Simulation summary

Sm4Bi3 (I-43d) was studied in r2SCAN, where its D_calc equals 9.32 g cm⁻³, its E_hull (compound itself excluded from the hull) equals 36 meV per atom and its N(EF) equals 0.62 per eV per atom.
Within r2SCAN+rVV10, La2NiVO6 (P63/mmc, #194) is found to have a largest site-resolved magnetic moment of 1.55 μB, a Js of 0.28 T and an energetic preference for ferromagnetism over the lowest-lying alternative ordering of 1.5 meV per magnetic atom.
Within the learned potential PET-OMATPES, at its own relaxed structure and not DFT's, EuTiNb2N4 (P-3m1, #164) is found to have a volume after relaxation with a machine learning potential of 11.44 A^3/atom, a ML-potential energy of formation for structures optimised with the same potential of -1.415 eV per atom and an energy relative to competing phases from a machine-learning potential at its own optimized geometries of 21 meV per atom.
MoGaB (I41/amd) was studied in PBEsol, Reuss's bound at 300 K, where its BR (300 K, PBEsol) equals 214.9 GPa.
Within r2SCAN+rVV10, Na2RhH3 (Immm, #71) is found to have a D_calc of 3.70 g cm⁻³, a crystal binding energy relative to isolated atoms of 2.80 eV per atom and a N(EF) of 0.133 per eV per atom.
Within r2SCAN, Au3GaBi2 (P3m1, #156) is found to have a D_calc of 12.33 g cm⁻³, an E_hull (compound itself excluded from the hull) of 84 meV per atom, a crystal binding energy relative to isolated atoms of 2.94 eV per atom and a N(EF) of 0.41 per eV per atom.
CaZn2P2 (P-3m1) (-2% uniaxial strain along [0001]) was studied in r2SCAN, where its cell volume per atom equals 18.8 A^3/atom. As measured, unstrained CaZn2P2 (P-3m1) has a volume of 19.31 Å³/atom (diffraction).
Within r2SCAN, AgNO3·H2O (C2, #5) (remark: or more) is found to have an effective electron mass mn* in the direction of largest mass of 50 m_e and a largest principal effective mass of holes of 50 m_e.
Within PBE, GaAlSbBi (P3m1, #156) is found to have a lowest ω_opt(Γ) (< 0 if imaginary) of 32.54 cm^-1.
Within PBEsol, D03 LaMg3 is found to have a C44 of 38.22 GPa, a Poisson's ratio from the Hill-averaged bulk and shear moduli of 0.218, a polycrystalline P-wave velocity of 4.721 km s⁻¹, a polycrystalline shear wave velocity of 2.836 km s⁻¹ and a θD^el of 316.9 K.
Within revPBE, HfSiC2 (P3m1, #156) (-0.8% (0001) biaxial strain) is found to have a calculated Eg of 1.09 eV.
Within r2SCAN+rVV10, Rb2Sb4S7 (P21/c, #14) is found to have a magnetization M of 0.00 μB/atom.
Within r2SCAN, NaLiWO4 (Cc, #9) is found to have a magnetization M of 0.00 μB/atom.
NbRhPb (F-43m, #216) was studied in r2SCAN, where its magnetization M equals 0.00 μB/atom.
ThTe3 (Cmcm, #63) was studied in r2SCAN+rVV10, where its ΔEf equals -1.10 eV per atom.
Within PBEsol+D3(BJ), the Na2HF (110) surface (P4/mmm, #123) (film thickness 4.7 Å) is found to have a surface EA of 0.72 eV.
Within HSE06, WO3 (I41md, #109) is found to have a calculated Eg of 4.52 eV. In experiments on WO3 (P21/c), the band gap is 2.8 eV (approximate).
CsBi2F7 (C2/m, #12) was studied in r2SCAN, where its magnetization M equals 0.00 μB/atom.
Within r2SCAN, CuPdF6 (C2, #5) is found to have a magnetization M of 0.12 μB/atom.
Within r2SCAN, LiPdS (P4/nmm) is found to have a cell volume per atom of 15.8 A^3/atom.
Hg3PbBi (I4mm, #107) was studied in r2SCAN+rVV10, where its D_calc equals 12.84 g cm⁻³, its E_hull (compound itself excluded from the hull) equals 76 meV per atom, its crystal binding energy relative to isolated atoms equals 1.50 eV per atom and its N(EF) equals 0.41 per eV per atom.
Within LDA, rock-salt SrSe (Fm-3m, #225) is found to have a calculated smallest direct gap of 2.569 eV. When it is measured, the smallest direct gap is 4.47 eV (single crystal, optical spectra).
Within r2SCAN+D4, BNH2 (P3m1, #156) is found to have a magnetization M of 0.00 μB/atom.
Within r2SCAN+rVV10, Ca(ClO2)2 (Ccce, #68) is found to have a lowest optic-mode frequency ω_opt,min of 125 cm^-1, a wavenumber of the highest vibrational mode at the Brillouin zone center with TO–LO splitting of 891 cm^-1, a summed width of the hyperbolic frequency windows of 184 cm^-1 and an ω_min of the polar optical modes of 182 cm^-1.
CaTm2Se4 (P2/m, #10) was studied in HSE06 (remark: 4f levels left out), where its calculated lowest direct bandgap equals 1.89 eV.
Within r2SCAN, MnCoPt (Imm2) (remark: the magnetic order is undecided) is found to have a largest site-resolved magnetic moment of 3.76 μB, a Js of 0.00 T, an absolute value of the spin polarization at EF of 0.0 % and an energetic preference for ferromagnetism over the lowest-lying alternative ordering of -2 meV per magnetic atom.
Within r2SCAN, (NO2)BrF6 (C2/m) is found to have an optical dielectric constant of 2.42.
rock-salt TiN (uniaxial [111] strain of +1.6%) was studied in r2SCAN, where its ρ(300 K) equals 17.7 μΩ cm. In experiments on unstrained TiN (face-centred cubic, Fm-3m), the resistivity is 25 μΩ cm (298 K).
CdI2-type TiCl2 (P-3m1) was studied in r2SCAN+U+rVV10, where its calculated Eg equals 2.08 eV.
An isolated sheet of Sb4Se3Te3 (C2/m, #12) (2-layer-thick film) was studied in PET-OMat-S+D3(BJ) (machine-learned potential), where its energy of cleavage equals 0.39 J/m2.
Within r2SCAN+rVV10, MoO3 (Cc, #9) is found to have a pressure coefficient of the mean refractive index of 14.53 10⁻³ per GPa, a stress-optical constant C_max of 30.53 per TPa, a maximum acousto-optic figure of merit M2 for longitudinal waves of 28.77 10⁻¹⁵ s³/kg and a maximum Brillouin figure of merit n⁷p²/(ρv) of 504 10⁻⁹ m² s/kg.
Sc4Rh7Ge6 (Im-3m) was studied in r2SCAN, where its D_calc equals 8.28 g cm⁻³, its E_hull (compound itself excluded from the hull) equals -62 meV per atom, its crystal binding energy relative to isolated atoms equals 5.54 eV per atom and its N(EF) equals 0.44 per eV per atom. Experimentally, it has a density of 8.269 g/cm³ (U4Re7Si6 type, 293 K).